Q: What does r2SCAN+rVV10 give for La₂PdCu (#38)?
A: The atomic volume is 25.0 Å^3/atom.

When Zn2P2O7 (C2/c) is measured, the volume is 10.96 Å³/atom (diffraction).
Task: estimate the HSE result for thortveitite-type Zn₂P₂O₇.
Answer: atomic volume 10.9 Å^3/atom

Q: What does r2SCAN+rVV10 give for GeAs₂Se₅ (#5)?
A: The atomic volume is 26.3 Å^3/atom.

Q: What does r²SCAN give for Sc₆S₂OSe₆ (#44) (-3.6% biaxial strain in the (001) plane)?
A: The atomic volume is 30.5 Å^3/atom.